CaNiBO4 (space group Ccc2, no. 37) by DFT-r2SCAN => magnetic moment per atom 0.00 μB per atom
SrMg2 (space group P63/mmc, no. 194), neutral missing strontium atom, 36 atoms/cell by DFT (LDA) => electronic density of states near the Fermi level (within about 0.4 eV) 0.715 states/eV per atom
cubic dimagnesium silicide, +1% (110) biaxial strain, out-of-plane dimension fixed by DFT (LDA) => elastic strain energy 1.488 meV/atom, direction-averaged in-plane stress σip (positive for tension) 1.434 GPa
B2 NiGa (space group Pm-3m) by DFT-PBE => cell volume per atom 12.4 Å³ per atom [expt.: volume = 12.02 Å³/atom (diffraction)]